Mn2O6Zr (C2/m)
functional: r²SCAN+U
heat of formation: -2.4 eV per atom

W2TaNbC4 (Pmmm)
functional: PBEsol
Debye temperature from elastic constants: 599.9 K

B2MoTa (Amm2)
functional: optB88-vdW
cell volume per atom: 11 Å3/atom

α-gadolinium molybdate
functional: r2SCAN
magnetic moment: 0.8 Bohr magnetons per atom

Mo2NbV2 (R-3m)
functional: r2SCAN
density of states at the Fermi energy: 0.76 per eV per atom

Sc3ZnGa3 (C2/m)
functional: r2SCAN
average Bader charge of Sc: 1.50 e
average Bader charge of Zn: -0.60 e
average Bader charge of Ga: -1.30 e

KLiCu2Br4 (I222), (001) surface, 12.5 Å film
functional: vdW-DF3-opt2
calculated lowest direct band-gap energy E_dir: 2.147 eV

Cs2NaO4V (P21/m)
functional: the RPA on the volume (on PBEsol's orbitals)
volume in the random-phase approximation: 19.33 Å3/atom
expt.: volume 20.14 Å³/atom (diffraction)

ZrGeO4 (I41/a), at 300 K
functional: r2SCAN
lattice thermal conductivity (κl) along [100]: 15 W/(m K)
b-axis lattice thermal conductivity: 15 W/(m K)
κph ∥ c: 9.5 W/(m K)

La2NiPt4Sn3 (P-4m2)
functional: r2SCAN
cell volume per atom: 22 Å3/atom

GdLaMg2Pt4Sc4 (C2/m)
functional: PBEsol
density: 8.761 g/cm^3
avg. NN distance rNN: 2.806 Å
a-axis lattice constant: 15.29 Å
lattice parameter b: 4.700 Å
lattice parameter c: 8.113 Å
lattice parameter β (conventional cell): 122.0 °

lithium rubidium sulfate (P21/c), p-type conduction
functional: r²SCAN + SOC
remark: The holes are so heavy that they may hop rather than move in bands, which the calculation assumes
S at carrier concentration 1e+18 cm⁻³ and T = 600 K: 834 uV/K
S at carrier concentration 1e+19 cm⁻³ and T = 600 K: 636 uV/K
S at carrier concentration 1e+20 cm⁻³ and T = 600 K: 437 uV/K
S at carrier concentration 1e+21 cm⁻³ and T = 600 K: 240 uV/K

Ca2N2Sr (P-3m1), conduction-band electrons
functional: HSE06 + SOC
S at carrier concentration 1e+18 cm⁻³ and T = 300 K: -325 uV/K
S at carrier concentration 1e+19 cm⁻³ and T = 300 K: -145 uV/K
S at carrier concentration 1e+20 cm⁻³ and T = 300 K: -49 uV/K
S at carrier concentration 1e+21 cm⁻³ and T = 300 K: -61 uV/K

Sc3Zr2In3 (Immm)
functional: r2SCAN
dNN(Zr–In): 3.09 Å
dNN(Sc–In): 3.10 Å

HgCd3S4 (P-43m), F on S's site, in the growth that favours it most
functional: r²SCAN+rVV10 with HSE06 band edges
remark: further charges may be stable
formation energy in the +1 charge state with the Fermi level at the valence band maximum: -0.17 eV
formation energy in the -1 charge state with the Fermi level at the valence band maximum: 2.96 eV

dinickel nitride (P4/mmm)
functional: r2SCAN
λ_dip (reflectance): 440 nm
dip reflectivity R_dip: 41 %

sulfur (P3221)
functional: r²SCAN+rVV10
average QTAIM atomic volume of S: 23.8 Å3

EuI3Tl (Cmcm)
functional: r²SCAN+rVV10
hole effective mass along [100]: 20 m_e
c-axis hole effective mass: 28 m_e

Ca4Al6O13 (I-43m), Ca 2p core level, reference: calcium, in space group 225
functional: r2SCAN
binding energy relative to the valence band maximum: 344.13 eV
core-level shift (CLS): -2.07 eV
initial-state core-level shift: -5.16 eV
core-level shift due to final-state effects: 3.09 eV

manganese silicon telluride (P-31c)
functional: HSE06
calculated bandgap energy: 1.2 eV

CdHgS4Zn2 (R3m)
functional: MACE-MPA-0 (machine-learned potential)
elastic stiffness constant C44: 18.56 GPa
Poisson's ratio νH in the Hill approximation: 0.332
vL (polycrystal): 4.102 km/s
vt (polycrystal): 2.057 km/s
Debye temperature from elastic constants: 240.4 K

BiPd3Te (R3)
functional: r²SCAN with the coupling to phonons
electronic specific heat coefficient γ calculated with r2SCAN: 8.62 mJ/(mol K²)

orthorhombic BiSbSe3 (Pnma)
functional: r²SCAN+rVV10
calculated bandgap energy: 1.1 eV

Ba2LaO6Ru (R-3)
functional: LDA (VWN)
remark: not the ground state
magnetic moment: 0.3 Bohr magnetons per atom

Hg3Mo8Se16 (P-3m1)
functional: r²SCAN+rVV10
compression modulus: 42 GPa

Ge2InO8Ta (I-4m2)
functional: r2SCAN
slope of Eg(T) at room temperature from lattice expansion alone: -0.09 meV/K
band gap shift due to zero-point lattice expansion: -60 meV
implicit (lattice dilation) shift of Eg at room temperature from its static-lattice value: -73 meV

Ba3Zn2In3 (Cmcm)
functional: r2SCAN
heat of formation: -0.5 eV per atom

Sr2SnS3 (C2/c)
functional: r2SCAN
remark: doubtful
harmonic mean of the directional hole effective masses: 0.562 m_e

TlBa2YCu2O7 (P4/mmm)
functional: r2SCAN
E(VB) − E(VB−1) in the spin channel of the valence-band maximum: 0.00 eV

DyAsS (Pnma), holes
functional: r²SCAN + SOC
remark: The undoped crystal's own electrons and holes change the coefficient by 10 μV/K or more up to 10¹⁹ per cm³ at 300 K, up to 10¹⁹ at 600 K and up to 10²⁰ at 900 K, and the second set's often at heavier doping and lower temperature too. Those values, of which some even have their sign reversed, hang on the gap, and on giving electrons and holes the same relaxation time. r2SCAN usually makes a gap too narrow. In the DFT code and without spin-orbit coupling, HSE06 gives these bands a gap of 0.03 eV
S at carrier concentration 1e+18 cm⁻³ and T = 300 K: -55 uV/K
S at carrier concentration 1e+19 cm⁻³ and T = 300 K: 119 uV/K
S at carrier concentration 1e+20 cm⁻³ and T = 300 K: 19 uV/K

AgBi2S5Sb (Cmc21)
functional: r²SCAN+rVV10
Pugh ratio (K/G): 2.39
longitudinal acoustic velocity: 3.14 km/s
transverse elastic wave velocity vt: 1.63 km/s
mean sound velocity vm: 1.82 km/s
Debye temperature TD: 187 K
glass limit of κ_lat: 0.42 W/(m K)

Cu3Au-type MnZn3
functional: r2SCAN
dNN(Mn–Zn): 2.69 Å